First-principles data

Calculations on a substitutional N impurity at the O site in Sr2TiMnO6 (Fm-3m) (1 in 24) with PBE+U (remark: not the ground state) yield a net spin magnetic moment per cell of 11 μ_B and a max. atomic spin moment ms of 2.722 μ_B. Calculations on TiWB4 (Immm) with DFT (r2SCAN) yield a theoretical density of 8.89 g/cc, a crystal binding energy relative to isolated atoms of 6.89 eV/atom and a N(EF) of 0.305 per eV per atom. Calculations on P-Ti3AlC with DFT (r2SCAN) yield a G of 109 GPa and a Young's modulus E of 267 GPa. As measured, it has a shear modulus of 83.4 GPa (powder) and a Young's modulus of 208.9 GPa (powder). Calculations on half-Heusler ZrRhBi with hybrid DFT (HSE06) yield a calculated lowest direct bandgap of 1.82 eV. Calculations on Zr2CoP (P2_1/m) (no spin) with DFT (r2SCAN) yield a formation enthalpy of -0.95 eV/atom. With PBEsol+DMFT at 600 K with a fixed double counting, paramagnetic, we obtain for KCo2S2 (I4/mmm) (double counting: fixed, kelvin: 600) a DMFT-calculated electronic gap of the paramagnet of 0.0 eV, an effective mass enhancement from dynamical mean-field theory of 3.2, an electronic specific heat coefficient γ per formula unit from dynamical mean-field theory of 74.4 mJ/(mol K²), a maximum persistent local magnetic moment along one axis in the paramagnetic state (DMFT) of 1.4 μ_B and a highest DMFT-calculated instantaneous local moment along the quantization axis of 1.86 μ_B. Calculations on Li2CN2 (lithium cyanamide) (I4/mmm) with DFT (r2SCAN) yield a theoretical density of 1.89 g/cc, an energy relative to the most stable decomposition products of 50 meV atom⁻¹ and a crystal binding energy relative to isolated atoms of 4.78 eV/atom. In the lab, Li2CN2 (tetragonal, I4/mmm) shows a density of 1.51 g/cm³. With r²SCAN+rVV10, we obtain for 1T'-tantalum ditelluride an exfoliation energy per unit area of 26.9 meV Å⁻². Calculations on Ta3Sb2O10F (P1) with r²SCAN+rVV10 yield a calculated lowest direct bandgap of 3.20 eV. Calculations on CoBe (Pm-3m) with DFT-PBE yield a bulk modulus of 200 GPa. With r²SCAN+U, we obtain for K3Co3GeO8 (P-4) a formation enthalpy of -1.53 eV/atom. Calculations on α-sodium carbonate with hybrid DFT (HSE06) yield a calculated E_gap of 4.99 eV. With DFT-PBEsol, we obtain for LiPt5 (P6/mmm) a bulk modulus of 187 GPa. With WC, we obtain for rock-salt ScS (Fm-3m) a D(E) averaged from about 0.4 eV below to about 0.4 eV above EF of 0.491 states/eV per atom. With DFT (LDA), we obtain for rock-salt silver chloride (at 6 GPa) (remark: without LO-TO splitting) a highest-frequency Γ mode without LO–TO splitting of 165 cm-1. In experiments on AgCl (Fm-3m) at ambient pressure, the highest zone-centre phonon is 119 cm⁻¹ (25 K, far-infrared reflection). With r²SCAN+rVV10, we obtain for CuCl (P42/m) a formation enthalpy of -0.54 eV/atom. In experiments on CuCl (zincblende, F-43m), the formation enthalpy is -134.7 kJ/mol (298 K). Calculations on LuTc4P2 (Cmmm) with DFT (r2SCAN) yield a calculated E_gap of 0.00 eV. With r²SCAN+rVV10, we obtain for RbAuBr2Cl (C2/m) an atomic volume of 30.9 A^3/atom. With DFT (r2SCAN), we obtain for V2MoO6 (P4_2/mnm) a maximum local magnetic moment of 1.22 μ_B, a magnetic polarization J of 0.50 T, an unsigned degree of spin polarisation at EF of 100 % and an energy of the lowest non-ferromagnetic order relative to the ferromagnetic state of 30 meV per magnetic atom. With PBEsol on HSE06 bands with spin–orbit coupling, we obtain for hexagonal gallium nitride (-3% uniaxial strain along [0001]) a 300 K electron mobility averaged over x, y and z of 1317 cm²/(V s), an electron mobility along the stress direction at 300 K of 990.9 cm²/(V s), a mean electron mobility transverse to the applied stress at 300 K of 1481 cm²/(V s), a μp at 300 K (isotropic average) of 148.2 cm²/(V s), a hole mobility along the stress direction at 300 K of 291.0 cm²/(V s) and a mean hole mobility transverse to the applied stress at 300 K of 76.80 cm²/(V s). In the lab, unstrained GaN (P63mc) shows a hole mobility of 10 cm²/(V s). In the lab, unstrained GaN (wurtzite, P63mc) shows an electron mobility of 0.1 m²/(V s) (300 K). Calculations on CrMoO4 (I4_1md) with DFT (r2SCAN) yield an atomic volume of 10.6 A^3/atom. Calculations on PdSiI4(101) surface (I-4) with r²SCAN+rVV10 yield a surface semi-local DFT ionization potential (IP) of 4.80 eV and a surface electron affinity (semilocal DFT) of 3.65 eV. Calculations on CaAu4Cd2 (I4/mmm) with DFT (r2SCAN) yield a theoretical density of 12.29 g/cc, an energy relative to the most stable decomposition products of -21 meV atom⁻¹, a crystal binding energy relative to isolated atoms of 3.05 eV/atom and a N(EF) of 0.27 per eV per atom. With DFT-PBE, we obtain for LiP5(100) surface (Pna2_1) (10.5 Å film) a surface energy σ of 0.59 J m-2.